Pd6SnBi (No. 123) | DFT-r2SCAN | Pd 4d projected DOS at the Fermi level (states/eV per Pd atom) 0.27 | Sn 5s projected DOS at the Fermi level (states/eV per Sn atom) 0.026 | Sn 5p projected DOS at the Fermi level (states/eV per Sn atom) 0.35 | Bi 6s projected DOS at the Fermi level (states/eV per Bi atom) 0.041 | Bi 6p projected DOS at the Fermi level (states/eV per Bi atom) 0.66
Ca4As2Te (Fd-3m) | r2SCAN+rVV10 | 1D u_rms(Ca) at 298 K 0.131 Å | 1D u_rms(As) at 298 K 0.126 Å | 1D u_rms(Te) at 298 K 0.139 Å
Zr4Te3Se (No. 107) | SevenNet-l3i5 (machine-learned potential) | enthalpy of formation -0.93 eV/atom
Pa-3 RuTe2(100) on P63mc BeO(11-20) | r2SCAN+rVV10 | separation work 0.39 J/m2 | shortest interatomic distance across the interface 2.90 Å | interface dipole barrier -0.06 eV
YNbN2(0001) slab (No. 194) | DFT-r2SCAN | surface energy 2.68 J/m2
tin(IV) iodide (No. 215) | r2SCAN+D3(BJ) | calculated electronic band gap 1.29 eV [measured: SnI4 (Pa-3): optical gap = 2.6 eV (film, UV-vis absorption)]
Ba6Sr10Ca (No. 162) | DFT-r2SCAN | energy above the hull (EAH) 75 meV/atom | cohesive energy (E_coh) 1.84 eV/atom | mass per unit volume 2.85 g/cc
amorphous Si3N4, P on Si's site | DFT-HSE06 (remark: this method failed its lab check in oxides; a learned potential made the glass; the carrier often lies away from the defect) | site-to-site standard deviation of the ε(+1/0) transition level relative to the valence band maximum 0.50 eV
Mg5Al6O14 (No. 10), temperature: 300 | DFT-r2SCAN | phonon thermal conductivity along the c axis at 300 K from r2SCAN Boltzmann transport calculations 9.42 W/m-K
Al40O60 glass (at.%), Ta incorporated on the Al site, averaged over sites | DFT-HSE06 (remark: this method failed its lab check; a learned potential made the glass) | transition level ε(1+/1−) measured from the VBM 4.38 eV | transition level ε(1+/1−) measured down from the CBM 1.08 eV
LiYGa4(10-11) slab (No. 187), terminated by half a layer of Li, with Ga beneath | DFT-r2SCAN | E_vac − E_F 3.78 eV
K2Pd2Tl (R-3m) | r2SCAN+rVV10 | occupation n_6p per Tl atom 2.1 | barycentre of the filled part of the Tl 6p band referenced to the Fermi energy -2.42 eV